Simulation summary

## Ca3Lu2Ge3O12 (Ia-3d)
a hybrid's calculation of manganese's light (HSE06 ΔSCF on r2SCAN+U's structure, scaled to measurement) results
energy of Mn²⁺'s emission: 2.12 eV

## CaAl2S4 (Fddd)
a hybrid's calculation of manganese's light (HSE06 ΔSCF on r2SCAN+U's structure, scaled to measurement) results
energy of Mn²⁺'s emission: 2.152 eV